DFT results

We ran DFT (PBEsol) on orthorhombic Hg3CdS2Se2 (No. 35) and found that its lowest optical phonon frequency at Γ (imaginary shown as negative) is 19.31 cm⁻¹.
We ran DFT-LDA on tetragonal Tl2HSBr (No. 99) and found that its lowest optical phonon frequency at Γ (imaginary shown as negative) is -271.8 cm⁻¹.
We ran MACE-MPA-0 (machine-learned potential) on monoclinic LuInNb2O8 (No. 8) and found that its lowest optical phonon frequency at Γ (imaginary shown as negative) is 57.10 cm⁻¹.
We ran vdW-DF on cubic CrIr3 (No. 221) and found that its lowest optical phonon frequency at Γ (imaginary shown as negative) is 113.8 cm⁻¹.
We ran r2SCAN meta-GGA on Co2NbSi3 (P-4m2) and found that its lowest optical phonon frequency at Γ (imaginary shown as negative) is 185.4 cm⁻¹.
When tetragonal TiSiO4 (No. 119) is calculated with rigid-ion Morse (force field), the lowest optical phonon frequency at Γ (imaginary shown as negative) is 249.6 cm⁻¹.
We ran r2SCAN meta-GGA on orthorhombic Sc2GaN3 (No. 71) and found that its lowest optical phonon frequency at Γ (imaginary shown as negative) is 58.67 cm⁻¹.
When fluorite-type NiSi2 (+2% biaxial strain in the (001) plane, other dimensions held) is calculated with r2SCAN meta-GGA, the lowest optical phonon frequency at Γ (imaginary shown as negative) is 291.7 cm⁻¹, the e-ph resistivity at 300 K (I ∥ ab) is 11.12 μΩ cm, the 300 K lattice-scattering resistivity along c is 11.67 μΩ cm, the dimensionless electron–phonon coupling λ_el-ph is 0.272 and the mean free path of electrons at 300 K is 13.50 nm. Experiment gives unstrained NiSi2 (Fm-3m) a resistivity of 50 μΩ cm (295 K) and a resistivity of 50 μΩ cm (approximate value, silicide formed at 750 C).